Computed values

r2SCAN predicts that IrMo₅Nb₆ (Immm) has a compression modulus of 234 GPa.
r2SCAN gives Sr3CaRhO6 (R-3c) a compression modulus of 112 GPa.
MACE-MPA-0 (machine-learned potential) predicts that GaZn₃Ir₂Fe₄Ru₂Ti₄ (Fmm2) has a compression modulus of 178 GPa.
r2SCAN+rVV10 gives AgEuSb (P6₃/mmc) a compression modulus of 52 GPa. When it is measured, the bulk modulus is 48.9 GPa (hexagonal, Ag site fully occupied, ceramic, ultrasonic sound velocities).
r2SCAN+U gives Ti₄FeMgO₁₀ (Amm2) a compression modulus of 181 GPa.
PET-OMAD-S (machine-learned potential) gives lonsdaleite (C) a compression modulus of 429 GPa. As measured, C (cubic, Fd-3m) has a bulk modulus of 442 GPa (298 K).
PET-OMat-S (machine-learned potential) gives Nb8Os (I4/mmm) a compression modulus of 191 GPa.
MACE-MPA-0 (machine-learned potential) gives InPd₅Ge (P4/mmm) a compression modulus of 137 GPa.
revPBE+D3 predicts that CsH2PO4 (P21/m) has a compression modulus of 21 GPa.
r2SCAN predicts that Sn₂ZnLu (P4/nmm) has a compression modulus of 70 GPa.
PET-OMAD-S (machine-learned potential) predicts that VPbO₃ (P4/mmm) has a compression modulus of 195 GPa.
r2SCAN gives HfCuTlSe₃ (Cmcm) a compression modulus of 42 GPa.